DFT results

Task: estimate the r2SCAN+rVV10 result for PtNbSe₄ [Cm, no. 8].
Answer: mean atoms-in-molecules (AIM) basin volume for Pt 17.5 Å3, mean atoms-in-molecules (AIM) basin volume for Nb 13.0 Å3 and mean atoms-in-molecules (AIM) basin volume for Se 25.9 Å3

Q: What does r2SCAN+rVV10 give for ordered CdSe₀.₈S₀.₂ [P3m1, no. 156]?
A: The mean Bader effective charge Q_B of Cd is 0.84 e, the mean Bader effective charge Q_B of Se is -0.82 e and the mean Bader effective charge Q_B of S is -0.94 e.

Task: estimate the rev-vdW-DF2 result for Sb2O3 [Pmmn].
Answer: calculated direct gap E_g,dir 1.213 eV
When Sb2O3 (orthorhombic, Pccn) is measured, the optical gap is 3.3 eV.

Task: estimate the r2SCAN result for Ir₂RhFe₂Y₂B₄ [Fmmm, no. 69].
Answer: density of states at the Fermi level with spin-orbit coupling 0.39 per eV per atom and atomization energy per atom with SOC 6.07 eV per atom

Q: What does PBEsol give for CsMgBi [P4/nmm]?
A: The average electron effective mass is 0.08 m_e.

Q: What does r2SCAN+rVV10 give for GdCl₃·6H₂O [P2/c, no. 13]?
A: The net spin moment is 0.32 Bohr magnetons per atom.

Q: What does r2SCAN+rVV10 with HSE06 band edges give for Pca21 ZrO2(100) on P21/c La2SiO5(100)?
A: The VBM of ZrO₂ relative to La₂SiO₅ is -0.68 eV and the CBM of ZrO₂ relative to La₂SiO₅ is -1.42 eV.

Task: estimate the r2SCAN result for ZrScN [P6̄m2, no. 187].
Answer: λ 0.32, Σλ_ν/λ for the three lowest phonon branches (ν = 1–3) 76 %, T_c 0.00 K, superconducting Tc from anisotropic theory 3.0 K, electronic specific heat coefficient γ including electron-phonon enhancement 2.8 mJ/(K² mol of formula units) and D(E_F) including both spins 0.30 per eV per atom

Q: What does r2SCAN give for MoNbRa₂O₆ [Fm3̄m, no. 225]?
A: The mean Mo spin magnetic moment including the spin polarization it induces is 2.8 Bohr magnetons.

Q: What does PBEsol give for Mo₂BP [P6₃/mmc, no. 194] (on the lattice of Ta2BP)?
A: The calculated band-gap energy is 0.00 eV.

Task: estimate the r2SCAN result for the (010) surface of La₃CS₂ [Fddd, no. 70] (La termination above LaCS₂).
Answer: outward displacement of the outermost La atoms relative to the slab centre -0.16 Å

Task: estimate the r2SCAN+rVV10 with HSE06 band edges result for a Se vacancy (V_Se) in ordered MgTe₀.₅Se₀.₅ [Cm, no. 8] (site 2a at 0.93 0 0.29) (remark: further charges may be stable).
Answer: 0–0 transition energy for hole capture starting from charge state +1 1.51 eV, d_FC (hole capture, initial charge state +1) 1.19 eV, average phonon energy ⟨ħω⟩ for hole trapping at a defect of charge +1 19 meV, lower bound on the Huang–Rhys factor S for hole capture in charge state +1 61.5 and classical energy barrier for hole capture by multiphonon emission at charge +1 0.02 eV

Q: What does PBEsol give for hexagonal BaBr2 [P-62m]?
A: The average high-frequency dielectric constant is 3.896, the orientationally averaged refractive index in the long-wavelength limit is 1.974 and the signed birefringence (n_ε − n_ω) is -0.029.
In the lab, BaBr2 (Pnma) shows a refractive index of 1.75 (single value).

Q: What does r2SCAN give for ZnPdRhZr [F4̄3m, no. 216]?
A: The wavelength at the reflectance minimum is 600 nm and the reflectivity at the bottom of the spectral dip is 38 %.

Q: What does HSE06 give for gamma′-V2O5 [Pnma]?
A: The calculated lowest direct bandgap is 3.33 eV and the calculated band gap with SOC is 3.05 eV.
Experiment gives V2O5 (Pmmn) a smallest direct gap of 2.3 eV (powder, diffuse reflectance) and a band gap of 2.06 eV (powder, diffuse reflectance).

Task: estimate the r2SCAN with HSE06 band edges result for a Mg vacancy (V_Mg) in SnMgO₃ [R3c, no. 161].
Answer: zero-phonon energy for electron capture at a centre of charge -1 2.04 eV, lattice relaxation energy for electron capture by the -1 charge state 1.08 eV, mean phonon energy E_ph for capture of an electron by the -1 charge state 56 meV, S (Huang–Rhys, lower bound) for e⁻ capture at q = -1 19.2, configuration-coordinate crossing-point barrier for electron capture by the -1 charge state 0.21 eV and emission maximum assuming radiative electron capture by a center of charge -1 0.95 eV

Task: estimate the r2SCAN result for Al₄AuMgGe₂ [R3̄m, no. 166].
Answer: ω_p 3.87 eV, RMS Fermi velocity 9.00 ×10⁵ m/s, ρλ 30.6 ×10⁻¹⁶ Ω m², smallest principal plasma frequency 3.26 eV, maximum Drude plasma frequency 4.14 eV and resistivity–mean free path product along the best axis 26.3 ×10⁻¹⁶ Ω m²

Task: estimate the HSE06 with r2SCAN's spin-orbit shift result for CF on InSe.
Answer: calculated bandgap of InSe 2.39 eV and calculated bandgap of CF 4.91 eV

Q: What does r2SCAN+rVV10 give for Bi₃Ag₂Sr₃ [Cmcm, no. 63]?
A: The optical reflectivity R at 450 nm is 48 %, the optical reflectivity R at 550 nm is 41 %, the optical reflectivity R at 633 nm is 41 % and the optical reflectivity R at 650 nm is 40 %.

Q: What does HSE06 give for CsIrF6 [P-1]?
A: The calculated band-gap energy is 2.00 eV.

Q: What does r2SCAN+rVV10 give for Ba₂Sb₃ [P2₁/c, no. 14]?
A: The calculated minimum vertical band gap in the presence of SOC is 0.67 eV.

Task: estimate the HSE06+D3 result for HfTe₂I₂ [P1̄, no. 2].
Answer: density ρ 6.432 g/cm3, mean nearest-neighbor separation 2.824 Å, lattice parameter along the a axis 7.325 Å, unit-cell edge length b 7.579 Å, length of lattice vector c 8.002 Å and average Te-site bond length (first coordination sphere) 2.681 Å

Q: What does LDA give for a two-dimensional crystal of PtMn₃S₈ [R3̄m, no. 166] (1 layer)?
A: The surface electron affinity is 5.99 eV.

Task: estimate the PBE0 result for Bi at the S position (Bi_S) in GdSF [P4/nmm, no. 129] (1 in 8) (remark: doubtful).
Answer: max. atomic spin moment m_s 6.909 Bohr magnetons

Q: What does PET-OMAD-S (machine-learned potential) give for CdK₂Br₂Cl₂ [C2/m, no. 12] (-0.75% biaxial strain in the (001) plane)?
A: The average volume per atom is 29.6 Å3/atom.

Task: estimate the r2SCAN+SOC result for n-type conduction in Bi₂OSe₂ [P4/nmm, no. 129] (remark: The undoped crystal's own electrons and holes change the coefficient by 10 μV/K or more up to 10¹⁹ per cm³ at 600 K and up to 10¹⁹ at 900 K, and the second set's often at heavier doping and lower temperature too. Those values hang on the gap, and on giving electrons and holes the same relaxation time. r2SCAN usually makes a gap too narrow. HSE06 gives these bands a gap of 0.48 eV).
Answer: S at carrier concentration 1e+18 cm⁻³ and T = 900 K -102 uV/K, S at carrier concentration 1e+19 cm⁻³ and T = 900 K -190 uV/K, S at carrier concentration 1e+20 cm⁻³ and T = 900 K -168 uV/K and S at carrier concentration 1e+21 cm⁻³ and T = 900 K -79 uV/K

Task: estimate the r2SCAN result for SnAuLa₂ [Amm2, no. 38].
Answer: ε′(633 nm) 1.4 and imaginary dielectric function ε_2(633 nm) 18

Q: What does r2SCAN give for Ga₅MgCa₆ [Cmmm, no. 65]?
A: The interband contribution to ε_2 at 0.5 eV is 51, the interband contribution to ε_2 at 0.75 eV is 21, the interband contribution to ε_2 at 1 eV is 13, the interband contribution to ε_2 at 1.25 eV is 14, the interband contribution to ε_2 at 1.5 eV is 15 and the interband contribution to ε_2 at 2 eV is 12.

Task: estimate the HSE06+SOC result for InLaTe₂ [Amm2, no. 38].
Answer: ratio of electrical conductivity to relaxation time at 300 K without doping 0.0011 ×10¹⁸ per Ω m s, ratio of electrical conductivity to relaxation time at 600 K without doping 0.15 ×10¹⁸ per Ω m s and ratio of electrical conductivity to relaxation time at 900 K without doping 1.0 ×10¹⁸ per Ω m s

Task: estimate the r2SCAN result for GaAlBi2 [Pmm2] (+3% biaxial strain in the (001) plane) (remark: doubtful).
Answer: energy difference ΔE with respect to the unstrained lattice 11.44 meV/atom

Task: estimate the r2SCAN result for Zn₂PtMn [I4/mmm, no. 139].
Answer: D(E_F) 0.25 per eV per atom

Task: estimate the r2SCAN result for Cd4Hg3S2Se5 [R3m].
Answer: formation enthalpy -0.39 eV per atom